## CdSiSb2 (I-42d)
HSE06+D3 results
calculated minimum direct band gap: 1.22 eV
crystallographic density D_x: 5.54 g/cm^3
decomposition energy (negative if stable): 105 meV per atom

## C30H38N4O6S2 (P-1)
HSE results
calculated minimum direct band gap: 4.28 eV
calculated band gap including spin-orbit coupling: 4.22 eV

## CsLuUS5 (Cmcm)
HSE results
calculated minimum direct band gap: 2.54 eV

## KLiWF6 (C2/c)
HSE results
calculated minimum direct band gap: 2.22 eV

## Hg2PdPuO6 (C2/m)
HSE results
calculated minimum direct band gap: 2.00 eV

## C4H9NO2S (P-1)
r²SCAN+rVV10 results
calculated minimum direct band gap: 4.72 eV

## zinc blende GaAs (F-43m)
HSE06+D3 results
calculated minimum direct band gap: 1.61 eV
calculated band gap including spin-orbit coupling: 1.49 eV
crystallographic density D_x: 5.44 g/cm^3
decomposition energy (negative if stable): -423 meV per atom
expt.: band gap = 1.42 eV (zincblende, 300 K, spectroscopic ellipsometry), band gap = 1.42 eV (cubic, direct), density = 5.3161 g/cm³ (298 K, given as specific gravity)

## zinc-blende InAs (F-43m)
HSE06+D3 results
calculated minimum direct band gap: 0.60 eV
calculated band gap including spin-orbit coupling: 0.47 eV
crystallographic density D_x: 5.76 g/cm^3
decomposition energy (negative if stable): -219 meV per atom
expt.: band gap = 0.36 eV, band gap = 0.42 eV (zinc blende), density = 5.68 g/cm³ (300 K)

## BaCu(PO4)Cl (P212121)
HSE results
calculated minimum direct band gap: 3.51 eV

## NiRhAsO6 (P-31c)
HSE results
calculated minimum direct band gap: 0.30 eV

## K2TeO3 (P-3)
HSE results
calculated minimum direct band gap: 4.98 eV
calculated band gap including spin-orbit coupling: 4.75 eV
calculated smallest same-k valence-to-conduction gap with SOC: 4.97 eV

## Tl2MnBr4 (P21/m)
HSE results
calculated minimum direct band gap: 4.21 eV
calculated band gap including spin-orbit coupling: 3.67 eV

## Sr2NiWO6 (I4/m)
GW (G0W0 from r²SCAN) results
calculated minimum direct band gap: 3.84 eV
calculated band gap including spin-orbit coupling: 3.70 eV
renormalisation factor Z at the valence-band maximum: 0.67
quasi-particle pole strength at the conduction band bottom: 0.77
expt.: band gap = 3.17 eV (powder, diffuse reflectance)

## C14H30O22S2Zn (P-1)
HSE results
calculated minimum direct band gap: 3.87 eV
calculated band gap including spin-orbit coupling: 3.87 eV

## FrFeI3 (C2/c)
HSE results
calculated minimum direct band gap: 3.48 eV
calculated band gap including spin-orbit coupling: 3.14 eV

## Tl2Au2P2Se6 (C2/m)
r²SCAN+rVV10 results
calculated minimum direct band gap: 1.21 eV
calculated band gap including spin-orbit coupling: 1.07 eV